Simulation summary

r²SCAN gives Nb₂BC (Cmcm, No. 63) a colour CIELAB (L*) of 76, a colour CIELAB (a*) of -1, a colour CIELAB (b*) of -1 and a colour CIELAB (C*) of 2.

r²SCAN gives PtRuCrW (Pmmm, No. 47) a unscreened plasma energy of free electrons of 4.80 eV, a least unscreened plasma energy over polarisations of 4.25 eV, a lowest plasmon of 13.37 eV, a plasmonic quality −ε1/ε2 at 633 nm of 0.12, a sunlight absorbed by an opaque piece of 34 % and a daylight through a 10 nm film of 12 %.

r2SCAN+U and HSE06 gives Fe₅Na₃O₉ (C2/c, No. 15) a static permittivity of 9.9.

an independent-particle absorption spectrum (r2SCAN+U, shifted to HSE06's gap) predicts that MoAsO₄ (P2₁/c, No. 14) (gap: HSE06, wavelength: 490, thickness: 500) has a computed height of the onset of absorption above the band gap of 0.30 eV, a refractive index at 490 nm of 2.43 and a birefringence at 490 nm of 0.263.

r²SCAN predicts that Sn₂Al₂Ca₂O₉ (Pbcn, No. 60) has an electron Frohlich coupling of 1.73, an electron polaron binding of 125 meV, an electron polaron mass of 0.56 m_e and a mean longitudinal polar phonon of 70 meV.

r2SCAN+U gives MnCoLaSr₂O₇ (Cm, No. 8) (remark: metallic, and in good metals electrons carry most of the heat) a bulk over shear modulus of 1.90, a longitudinal sound speed of 6.52 km/s, a transverse sound speed of 3.63 km/s, a mean sound speed of 4.04 km/s, a Debye temperature of 521 K and a minimum lattice thermal conductivity of 1.4 W/(m K).

HSE predicts that InNaRb₂As₂ (Ibam, No. 72) has a computed band gap of 1.35 eV.

r²SCAN gives ZrNi₂Si₂/c-BN(001) an interface energy of 3.60 J/m².

r²SCAN gives Eu2O2(SO4) (C2/c) a states at the Fermi level per eV per atom of its element (Eu 5d) of 0.011, a states at the Fermi level per eV per atom of its element (Eu 4f) of 0.39, a states at the Fermi level per eV per atom of its element (S 3p) of 0.001 and a states at the Fermi level per eV per atom of its element (O 2p) of 0.024.

r²SCAN gives a substitutional C impurity at the O site in SnO₂ glass (site average) (remark: the same calculation in HSE06 failed its lab check; a learned potential made the glass; only 2 of 6 sites gave a value) a transition level above valence band (-1/-2) of 2.52 eV and a transition level above valence band (0/-2) of 2.62 eV.

Boltzmann equation in the hybrid HSE06, with As's mass set to 31 gives Be2Si2AsP3 (C2) (temperature: 300, mass of: As, mass: 31.0) a share of the lattice thermal conductivity that is tunnelling between modes at 300 K by the Boltzmann equation in HSE06, with one element's mass changed of 0.00 %, a share of the heat-carrying phonons' scattering that is by four-phonon collisions at 300 K by the Boltzmann equation in HSE06, with one element's mass changed of 5.0 %, a free path beyond which half of the heat is carried at 300 K by the Boltzmann equation in HSE06, with one element's mass changed of 579.6 nm, a lattice thermal conductivity along a at 300 K by the Boltzmann equation in HSE06, with one element's mass changed of 127.51 W/(m K), a lattice thermal conductivity along b at 300 K by the Boltzmann equation in HSE06, with one element's mass changed of 117.70 W/(m K) and a lattice thermal conductivity along c at 300 K by the Boltzmann equation in HSE06, with one element's mass changed of 121.75 W/(m K).

HSE06 + SOC gives Ni₄Ti₃Sb₄ (I-42m, No. 121) a undoped Seebeck coefficient (600 K) of -17 μV/K and a undoped Seebeck coefficient (900 K) of -60 μV/K.

r2SCAN + SOC gives hole-type charge carriers in Ga₂Ge₂O₇ (C2/m, No. 12) a highest power factor over relaxation time (300 K) of 24 ×10¹⁰ W/(m K² s), a highest power factor over relaxation time (600 K) of 34 ×10¹⁰ W/(m K² s) and a highest power factor over relaxation time (900 K) of 33 ×10¹⁰ W/(m K² s).

r²SCAN predicts that B2 TiCo (Pm-3m) (no spin) has a shear modulus of 27.4 GPa and a Young's modulus of 78.6 GPa. Measurements on TiCo (Pm-3m) find a shear modulus of 54 GPa and a Young's modulus of 143 GPa.

HSE predicts that Ag₂GeS₃ (Cc, No. 9) has a computed band gap of 1.54 eV. Experimentally, Ag2GeS3 (Cmc21) has an optical gap of 2.04 eV (extrapolated as for an indirect gap, at an unstated temperature, by diffuse reflectance, on a polycrystalline sample).

r2SCAN+rVV10 gives Pu₃CeRb₄S₈ (R-3m, No. 166) a magnetisation of 0.41 T.